DFT (r2SCAN) predicts that Ca2MnAs2 (calcium manganese arsenide) (#36) (600 K) has a median MFP of heat-carrying phonons of 12 nm, a v_median of heat-carrying phonons of 2.4 km s⁻¹ and a median lifetime of heat-carrying phonons of 4.1 ps.

DFT (r2SCAN) predicts that a bromine interstitial defect (Br_i) in a-Ta2O5 (site average, Fermi energy at the valence band edge, μ set by solid Br2) (remark: the same calculation in HSE06 failed its lab check; a learned potential made the glass) has a formation energy of the +1 charge state of -0.26 eV, a formation energy of the 0 charge state of 1.64 eV and a formation energy of the -1 charge state of 2.84 eV.

r²SCAN+rVV10 gives C14H28N2O12Zn (#2) an average Bader charge of N of -1.34 e, an average Bader charge of H of 0.40 e, an average Bader charge of Zn of 1.39 e, an average Bader charge of C of 0.40 e and an average Bader charge of O of -1.28 e.

r²SCAN+U gives Sr2EuCu2NbO8 (I4/mcm) a net spin moment of 0.00 μB per atom.

r²SCAN+rVV10 shifted to the HSE06 gap gives PbTe2 (lead telluride) (#58) a computed onset–gap separation (E_onset − E_gap) of 0.27 eV, an optical absorption edge at 10 μm⁻¹ (direct transitions only) of 1.02 eV, a direct absorption coefficient at 589 nm of 27 per μm and an ideal solar cell efficiency η (thickness L = 0.5 μm, direct absorption) of 17.5 %.

HSE06+BSE gives RbICl6 (R-3m) a binding energy of the first direct exciton of 0.789 eV and a first bright exciton energy EX of 1.804 eV.

hybrid DFT (HSE06) predicts that ZnMnSiO5 (#2) has a computed VBM–CBM gap of 3.17 eV.

r²SCAN+rVV10 gives Ba3GeAs4 (#62) a hole eff. mass (b direction) of 0.47 m_0, a mh* (∥ c) of 0.96 m_0 and a hole effective mass along a of 1.1 m_0.

r²SCAN+D4 predicts that LiCdSiO3(OH) (P21) has a net spin moment of 0.00 μB per atom.

Measurements on TiNbVAl (bcc, Im-3m) find a density of 5.5 g/cm³. DFT (r2SCAN) gives TiNbVAl intermetallic (#216) a theoretical density of 5.59 g/cm3, an energy relative to the most stable decomposition products of 34 meV/atom, an E_coh of 5.13 eV atom⁻¹ and a Fermi-level density of states of 0.33 per eV per atom.

DD-RSH-CAM predicts that O vacancy in K2UO4 (I4/mmm) (site 4e at 0 0 0.15) (remark: further charges may be stable) has a (2+/+) double donor level above the valence band of 2.24 eV, a (2+/+) double donor level below the conduction band of 3.97 eV, a (+/0) donor level above the valence band of 3.81 eV and a donor ionization energy (+/0) of 2.41 eV.

In the lab, NaLiZnS2 (alloy, P-3m1) shows a band gap of 3.41 eV (UV-Vis transmission). hybrid DFT (HSE06) gives NaLiZnS2 (P3m1) a computed VBM–CBM gap of 3.07 eV.

rVV10 gives NbFeSb (F-43m) a volume per atom of 18.0 Å3/atom.

r²SCAN with HSE06 band edges predicts that a hydrogen interstitial defect (H_i) in RuPSe (#14) (remark: further charges may be stable) has a (+/−) transition level above the valence band of 0.76 eV and a (+/−) transition level below the conduction band of 0.05 eV.

r²SCAN+rVV10 predicts that Pb2US4Br (#12) has a mh* (2° from a*) of 10 m_0, a hole eff. mass (b direction) of 12 m_0 and a hole effective mass at 2° from the c axis of 35 m_0.

r²SCAN+rVV10 predicts that NeSF6 (Cmcm) has an E_f of -1.72 eV atom⁻¹.

DFT (r2SCAN) predicts that Mg3PN (#167) has a theoretical density of 2.72 g/cm3, an energy relative to the most stable decomposition products of -18 meV/atom and an E_coh of 3.55 eV atom⁻¹.

DFT (r2SCAN) predicts that Zr6Ge2B (#189) has a B0 of 130 GPa.

r²SCAN+U gives MnInO2(BO3) (#100) a theoretical density of 4.76 g/cm3, an energy relative to the most stable decomposition products of 264 meV/atom and a Fermi-level density of states of 0.02 per eV per atom.

PET-OMAD-S (machine-learned potential) gives In2Ga2N3Sb (#160) a wavenumber of the lowest-lying optical phonon at the Brillouin zone centre (negative if imaginary) of 42.89 cm-1.

DFT (r2SCAN) gives Sc3GaB4 (Pmmm) a reflectivity for light of wavelength 450 nm of 40 %, a reflectivity for light of wavelength 550 nm of 39 %, a reflectivity for light of wavelength 633 nm of 39 % and a reflectivity for light of wavelength 650 nm of 40 %.

HSE06 with spin–orbit coupling gives electrons in Cu2ZrSe2S (C2/m) a maximum PF/τ at room temperature with a Seebeck coefficient of at least 100 μV/K in magnitude of 6.2 ×10¹⁰ W/(m K² s).

DFT-PBEsol gives bismuth-site silicon (Si_Bi) (3-fold site) in HP-Bi2O3 (substituted fraction x = 1/16) a computed HOMO-LUMO energy gap ΔEHL of 0.000 eV.

DFT (r2SCAN) predicts that Ga4NbO8 (gallium niobium oxide) (#12) has an average QTAIM atomic volume of Ga of 7.9 Å3, an average QTAIM atomic volume of Nb of 10.3 Å3 and an average QTAIM atomic volume of O of 13.4 Å3.

r²SCAN+rVV10 with HSE06 band edges predicts that cubic CdS(110) deposited on tetragonal CdSnP2(110) has a valence-band offset (CdS minus CdSnP2) of -0.953 eV and a conduction-band offset (CdS minus CdSnP2) of -0.0421 eV.

DFT (r2SCAN) predicts that a-Si17.7Al11.1Sr9.6O61.6 (remark: a learned potential made the glass) has an ε(0) of 7.573.

r²SCAN with HSE06 band edges predicts that the germanium self-interstitial (Ge_i) in cubic Mg2Ge (in the growth limit that most favours this defect) (remark: further charges may be stable) has a charge-state +2 formation energy (EF at the VB maximum) of 1.48 eV, a charge-state +1 formation energy (EF at the VB maximum) of 1.96 eV and a charge-state 0 formation energy (EF at the VB maximum) of 2.46 eV.

MACE-MPA-0 (machine-learned potential) predicts that Co3Al2 intermetallic (#166) has a wavenumber of the lowest-lying optical phonon at the Brillouin zone centre (negative if imaginary) of 95.56 cm-1.

r²SCAN shifted to the HSE06 gap gives CsAgTiO3 (C2/c) a refractive index n (λ → ∞) of 1.94, a clamped-ion dielectric permittivity ε(∞) of 3.76, a n at 589 nm of 1.99, a long-wavelength Δn of 0.026, a 589 nm birefringence of 0.023 and an Abbe no. of 26.

hybrid DFT (HSE06) predicts that CaP3NOF18 (P3) has a computed VBM–CBM gap of 5.08 eV.

B3PW91 predicts that C6H8N10O10 (#2) (biaxially strained by -1.6% in the (010) plane) has a computed smallest valence-to-conduction band gap at the same k-point of 3.914 eV.

DFT (r2SCAN) gives Be3CrN4 (Pmn21) a B0 of 204 GPa.